PbFeO4B in Pnma by HSE06+D3 → shear modulus of a randomly oriented polycrystal 38.8 GPa, polycrystalline Young's modulus E 99.9 GPa, isotropic Poisson ratio ν 0.286, C11 72.4 GPa, C12 43.3 GPa, C13 76.0 GPa
åkermanite (MgCa2Si2O7) by optB88-vdW → shear modulus of a randomly oriented polycrystal 39.5 GPa, polycrystalline Young's modulus E 104 GPa, isotropic Poisson ratio ν 0.315, C11 153 GPa, C12 84.9 GPa, C13 52.6 GPa [observed: C11 175 GPa (295 K, piezoelectric resonance), C13 66 GPa (295 K, piezoelectric resonance)]
Cr2O3 in R-3c by PBE+U → shear modulus of a randomly oriented polycrystal 109 GPa, polycrystalline Young's modulus E 277 GPa, isotropic Poisson ratio ν 0.275, C11 332 GPa, C12 135 GPa, C13 150 GPa [observed: shear modulus 129 GPa, Young's modulus 276 GPa (probably elevated), Poisson's ratio 0.266 (isotropic average of measured elastic constants), C11 374 GPa (single crystal), C12 148 GPa (single crystal), C13 175 GPa (eskolaite, 298 K)]
rock-salt RbBr in Fm-3m by LAK → shear modulus of a randomly oriented polycrystal 8.05 GPa, polycrystalline Young's modulus E 20.9 GPa, isotropic Poisson ratio ν 0.300, C11 43.5 GPa, C12 4.4 GPa, C13 4.4 GPa [observed: shear modulus 6.5 GPa (298 K, Hill average of single-crystal elastic constants, ultrasonic), Young's modulus 16.71 GPa (NaCl structure, polycrystal, 298 K, Voigt-Reuss-Hill average of single-crystal constants, from single-crystal elastic constants), Poisson's ratio 0.267 (298.15 K), C11 31.85 GPa (rock salt, single crystal), C12 5 GPa (cubic, single crystal, 300 K)]